First-principles data

Q: What does PBEsol give for LiRu$_{2}$B$_{2}$ in P4/mbm (remark: without LO-TO splitting)?
A: The highest optical phonon frequency at Γ is 743 cm-1.

Task: estimate the an optimally tuned hybrid with spin-orbit coupling result for K$_{2}$Ta$_{4}$O$_{11}$ in R$\bar{3}$c.
Answer: calculated bandgap 5.25 eV

Q: What does r²SCAN+rVV10 with HSE06 band edges give for a native Mo interstitial ($\mathrm{Mo_{i}}$) in ordered W$_{0.5}$Mo$_{0.5}$S$_{2}$ in Amm2?
A: The no. of unpaired electrons for defect charge +1 is 1, the no. of unpaired electrons for defect charge 0 is 0.00 and the no. of unpaired electrons for defect charge -1 is 1.

Q: What does r²SCAN+U shifted to the HSE06 gap give for Cs$_{2}$CoP$_{4}$O$_{12}$ in P2$_{1}$/c?
A: The RI (long-wavelength limit) is 1.56, the electronic contribution to the dielectric constant is 2.45, the refractive index at 589 nm is 1.58, the birefringence in the long-wavelength limit is 0.015, the birefringence at 589 nm is 0.016 and the Abbe value is 74.

Q: What does r2SCAN give for ZrCoNi$_{4}$ in F$\bar{4}$3m?
A: The first-neighbor distance r(Ni–Ni) is 2.34 Å, the first-neighbor distance r(Co–Ni) is 2.76 Å and the first-neighbor distance r(Zr–Ni) is 2.77 Å.

Task: estimate the PBEsol result for MgPtPd2 in P4/mmm.
Answer: θ$_{D}$ from elastic constants 304.6 K

Task: estimate the rVV10 result for C$_{4}$F$_{6}$ in R$\bar{3}$m (+2% biaxial strain in the (0001) plane).
Answer: energy difference ΔE with respect to the unstrained lattice 0.673 meV atom⁻¹ and average in-plane stress (tensile positive) 0.370 GPa

Q: What does r²SCAN with HSE06 band edges give for Te on Ge's site in BaGeTeO6 in P312 (remark: further charges may be stable)?
A: The (2+/0) transition level above the valence band is 3.14 eV and the (2+/0) transition level below the conduction band is 1.89 eV.

Task: estimate the r2SCAN result for Ba3Mn2WO9 in P-3m1.
Answer: calculated band gap of the insulating spin channel 2.66 eV

Q: What does HSE06 give for Tm$_{2}$CdS$_{4}$ in Fd$\bar{3}$m (remark: 4f levels left out)?
A: The calculated bandgap is 2.14 eV.
When it is measured, the band gap is 2.4 eV (spinel).

Task: estimate the HSE06 result for a random solid solution of Cd$_{0.75}$Sn$_{0.25}$S in P6$_{3}$mc (remark: The cell didn't keep the structure that is given, since its atoms moved up to 2.0 Å from their sites and it was strained by 5%, so its values are those of a distorted form).
Answer: calculated E$_{gap}$ with SO coupling 1.65 eV

Q: What does r2SCAN give for Sc$_{2}$Cu$_{3}$Ag in P4mm?
A: The bulk modulus is 108 GPa.

Q: What does r2SCAN give for RbBO$_{2}$ in R$\bar{3}$c?
A: The m$_{h}$ (∥ ab) is 6.8 m₀ and the hole effective mass along the c axis is 27 m₀.

Q: What does r²SCAN with HSE06 band edges give for a Ga-on-Al antisite defect (GaAl) in ordered Ga$_{0.5}$Al$_{1.5}$O$_{3}$ in P$\bar{1}$ (site 2i at 0.2 0.7 0.18, in the growth that favours it most)?
A: The defect formation energy at mid-gap is 0.05 eV.

Q: What does r²SCAN+rVV10 give for HfS$_{3}$ in P2$_{1}$/m?
A: The calculated direct band gap is 1.50 eV.
Experimentally, HfS3 (monoclinic ZrSe3-type, P21/m) has a smallest direct gap of 2.3 eV (nanostructure, UV-vis-NIR absorption).

Task: estimate the PBEsol result for Mg$_{3}$PtAl$_{3}$Ge$_{2}$ in P$\bar{6}$2m.
Answer: volume 17.5 Å^3/atom

Task: estimate the r²SCAN with spin–orbit coupling result for RbSnSbTe$_{3}$ in P2$_{1}$/m.
Answer: spin-orbit-induced spin splitting in the valence band 0.00 meV, valence-band spin-splitting constant 0.00 eV Å, spin splitting of the conduction band 0.00 meV and conduction-band spin-splitting coefficient α 0.00 eV Å

Q: What does PBEsol give for CoCuAl2 in Cmme?
A: The calculated bandgap is 0.00 eV.

Task: estimate the r²SCAN+U result for the (310) NbVO$_{4}$ surface in I4$_{1}$md (outermost layer 2 O, subsurface NbV, from the bulk band edges).
Answer: surface ionization potential 5.99 eV

Task: estimate the HSE06 result for Hf replacing Ni (HfNi) in NiO in R$\bar{3}$m (1 in 14) (remark: doubtful: the moment doesn't fit the electron count, so bands are partly filled on this k-mesh).
Answer: calculated width of the largest electronic gap close to E$_{F}$ 4.038 eV, calculated electronic gap between occupied and empty levels 0.000 eV, net spin magnetic moment per cell 1.5 μB and highest spin magnetic moment among all atomic sites 1.651 μB
As measured, undoped NiO (R-3m) has a band gap of 4.0 eV (powder, O K-edge x-ray emission and absorption).

Task: estimate the r2SCAN result for Ti$_{2}$V$_{5}$W$_{5}$Cd$_{6}$ in P4mm.
Answer: volume 16.9 Å^3/atom

Q: What does HSE06 give for TaRuCo in P6$_{3}$/mmc (+1.5% uniaxial strain along [0001])?
A: The calculated bandgap is 0.00 eV.

Q: What does r²SCAN0 give for tetragonal scheelite BiVO$_{4}$ in I4$_{1}$/a?
A: The calculated bandgap is 4.34 eV.

Q: What does r2SCAN give for IrCuZnAl in I-4m2 (on the lattice of IrCuZnGa)?
A: The frequency of the lowest Γ-point optical mode (negative values denote imaginary frequencies) is 100.9 cm-1.